DFT results

When Al4C4Si (Pnma, no. 62) is calculated with the study of doping limits (r2SCAN, against HSE06's band edges), the E_F − E_V at the p-type doping limit is 1.11 eV and the n-type dopability limit below the conduction-band minimum (CBM) is 0.48 eV.

When K6OI2Cl2 (C2/m) is calculated with r2SCAN+rVV10 shifted to the HSE06 gap, the threshold energy for direct absorption of 1 per micrometer is 3.13 eV, the calculated absorption onset energy minus bandgap is 0.12 eV, the threshold energy for direct absorption of 10 per micrometer is 4.93 eV, the direct contribution to the absorption coefficient at 589 nm is 0.00 per μm and the theoretical maximum power conversion efficiency of a 0.5 μm thick solar cell from direct absorption is 3.0 %.

When a (111)-oriented surface of sodium palladium antimonide (Na2Pd2Sb) (C2/c, no. 15) is calculated with r2SCAN, the vacuum work function is 3.33 eV.

When an Al-on-Zn substitution (site 1 of 2) in strontium zinc arsenide (Sr2Zn2As3) (C2/m, no. 12) (1 in 12) is calculated with PBEsol, the substitution energy E_sub is 0.00 eV.

We ran r2SCAN on Mg5Au2Sn2 (Cmce) and found that its calculated E_g (with SOC) is 0.00 eV.

When SrPtGa2Si (I4mm) is calculated with r2SCAN, the DOS within ~0.2 eV of E_F is 0.382 states/eV per atom, the orientationally averaged unscreened plasma frequency is 5.451 eV, the intraband plasma energy for polarisation parallel to the basal plane is 5.505 eV, the ω_p ∥ c is 5.340 eV, the direction-averaged ρλ is 13.00 10⁻¹⁶ Ω m² and the basal-plane resistivity scaling figure of merit (ρ_0λ) is 12.38 10⁻¹⁶ Ω m².

We ran vdW-DF-cx on scandium nickel gallium germanide (Sc3NiGa3Ge2) (P-62m, no. 189) and found that its cell volume per atom is 16.8 Å³/atom.

When strontium cobalt palladium germanide (SrCoPdGe2) (I-4m2, no. 119) is calculated with r2SCAN, the mean atoms-in-molecules (AIM) charge on Sr is 1.40 e, the mean atoms-in-molecules (AIM) charge on Co is -0.02 e, the mean atoms-in-molecules (AIM) charge on Pd is -0.69 e and the mean atoms-in-molecules (AIM) charge on Ge is -0.34 e.

We ran r2SCAN on IrPdGe2 (P21/m) and found that its reflectivity at 450 nm is 47 %, its reflectivity at 550 nm is 47 %, its reflectivity at 633 nm is 45 % and its reflectivity at 650 nm is 45 %.

We ran r2SCAN+D4 on 2H-WTe2 (P63/mmc) and found that its elastic shear modulus is 30 GPa and its Young's modulus is 72 GPa. Experimentally, WTe2 (Pmn21) has a Young's modulus of 149.1 GPa (monolayer).

When W3MoSe4S4 (P-6m2) (at 300 K) is calculated with r2SCAN+rVV10, the median heat-carrier MFP is 230 nm, the median group velocity of heat-carrying phonons is 2.8 km/s and the median relaxation time τ of the heat carriers is 56 ps.

We ran r2SCAN+rVV10 on sodium actinium plutonium telluride (Na2AcPuTe4) (P2/m, no. 10) and found that its principal component of the electric field gradient at the actinium site is 5.01 ×10²¹ V/m² and its Ac-site field-gradient asymmetry parameter is 0.50.

When LaAgAl intermetallic (P-62m, no. 189) is calculated with r2SCAN, the reflectivity at 450 nm is 56 %, the reflectivity at 550 nm is 58 %, the reflectivity at 633 nm is 58 % and the reflectivity at 650 nm is 59 %.

When Sc5GeBi4 (I4/m) is calculated with r2SCAN+rVV10, the mean imaginary dielectric constant ε₂ due to interband transitions at wavelengths of 800 to 2500 nm is 21.

When Ba2SrGa2Sn2 intermetallic (Immm, no. 71) is calculated with r2SCAN, the barium 5d density of states at the Fermi energy per eV per barium atom is 0.41, the strontium 4d density of states at the Fermi energy per eV per strontium atom is 0.36, the gallium 4s density of states at the Fermi energy per eV per gallium atom is 0.036, the gallium 4p density of states at the Fermi energy per eV per gallium atom is 0.19, the tin 5s density of states at the Fermi energy per eV per tin atom is 0.004 and the tin 5p density of states at the Fermi energy per eV per tin atom is 0.12.

We ran PET-OMat-S (machine-learned potential) on cubic SiV3 and found that its modulus of rigidity (Hill average) is 70.57 GPa, its E_VRH is 186.4 GPa, its C11 is 241.9 GPa, its C12 is 139.1 GPa, its C44 is 87.24 GPa and its ν_H is 0.321. Measurements on it find a Young's modulus of 213 GPa (ultrasonic), a C11 of 233.6 GPa (single crystal, 77 K, ultrasonic), a C12 of 151 GPa (single crystal, 77 K, ultrasonic), a C44 of 81 GPa (300 K) and a Poisson's ratio of 0.298.

When GdMgZn2 (Fm-3m) is calculated with r2SCAN, the bare Drude plasma energy is 4.67 eV, the lowest-energy plasmon is 12.93 eV, the solar absorptance at zero transmittance is 42 %, the luminous transmittance T_lum for a 10 nm thin film is 24 % and the mean imaginary dielectric constant ε₂ due to interband transitions at wavelengths of 800 to 2500 nm is 23.

When BaO6SrTe2 (P2_1, no. 4) is calculated with HSE06, the calculated band gap is 5.01 eV.

When Co3InN (Pm-3m) is calculated with PBEsol, the minority-spin electron-phonon coupling constant λ is 0.31 and the electron–phonon transport coupling constant λ_tr for minority-spin carriers is 0.35.

When ScIrGa3 intermetallic (Pm-3m, no. 221) is calculated with r2SCAN, the elastic shear modulus is 59.8 GPa, the Young's modulus is 157 GPa, the Poisson's ratio is 0.31, the D_calc is 9.20 g/cm³, the bulk modulus under hydrostatic loading is 138 GPa and the universal elastic anisotropy (A_U) is 0.39.

We ran r2SCAN+rVV10 with HSE06 band edges on a Ce-on-Cd substitution in magnesium cadmium sulfide (MgCd4S5) (I-4, no. 82) (in the growth that favours it most) (remark: further charges may be stable) and found that its defect formation energy with E_F halfway between the VBM and CBM is 0.81 eV.

When Fe9BeAl17 intermetallic (P4/mmm, no. 123) is calculated with r2SCAN+DMFT at 600 K with a fixed double counting, paramagnetic, the DMFT gap in the paramagnetic phase is 0.0 eV, the mass renormalisation factor within DMFT is 1.10, the γ_DMFT per f.u. is 11.0 mJ/(mol K²), the largest single-axis instantaneous local moment from dynamical mean-field theory is 1.56 μ_B and the long-time local moment from DMFT is 0.10 μ_B.

When Cr2Zn (P-3m1) is calculated with r2SCAN, the elastic shear modulus is 46 GPa and the Young's modulus is 115 GPa.

We ran r2SCAN+rVV10 on MgCl2(0001) (P-3m1) on a Hf2N2S(0001) (P-3m1) substrate and found that its work of separation per unit area is 0.322 J/m^2, its d_min (film–substrate) is 3.27 Å and its interfacial dipole is -0.999 eV.

We ran r2SCAN on HfTi6Mn2 intermetallic (C2/m, no. 12) and found that its elastic constant C44 is 45.0 GPa, its elastic constant C55 is 59.5 GPa, its elastic constant C66 is 57.6 GPa, its elastic constant C15 is -16.7 GPa, its elastic constant C25 is 1.1 GPa and its elastic constant C35 is 11.4 GPa.

When N on Te's site in BaCuScTe2Se (Cmcm) (in the growth that favours it most) is calculated with r2SCAN+rVV10 with HSE06 band edges, the defect formation energy with E_F halfway between the VBM and CBM is 2.23 eV.

When hafnium molybdenum oxide (Hf2MoO6) (P-1, no. 2) (at 300 K) is calculated with r2SCAN+U, the lattice contribution to the thermal conductivity along a within one grain of size 100 nm is 15 W m⁻¹ K⁻¹, the lattice contribution to the thermal conductivity along b within one grain of size 100 nm is 8.3 W m⁻¹ K⁻¹ and the intragrain lattice thermal conductivity along c for a grain size of 100 nm is 9.4 W m⁻¹ K⁻¹.

When Z-phase TaCrN (P4/nmm) (+1.5% biaxial strain in the (001) plane, other dimensions held) is calculated with PBEsol+DMFT, the largest local d moment surviving at long times in the paramagnet is 0.121 μ_B, the instantaneous d-shell moment (maximum over sites) is 1.896 μ_B and the quasiparticle mass renormalisation is 1.207.

We ran r2SCAN+rVV10 on Co(111) (Fm-3m) on a CaAgAs(10-10) (P-62m) substrate (remark: this method failed a lab check: work of separation) and found that its work of separation per unit area is 2.49 J/m^2.

When Ga4Pb intermetallic (I4/m, no. 87) (on the lattice of Al4Pb) is calculated with optB88-vdW (remark: doubtful: the pseudopotential, basis or grid may have caused an error; without LO-TO splitting), the top zone-centre optical mode is 153 cm^-1.

We ran r2SCAN on Ca2Mg3Ni2 intermetallic (C2/m, no. 12) and found that its N(E_F) is 0.57 per eV per atom.

When the (100) O13Pb4Sb2Sn2 surface (C222_1, no. 20) is calculated with r2SCAN, the surface ionization potential (IP) is 5.81 eV.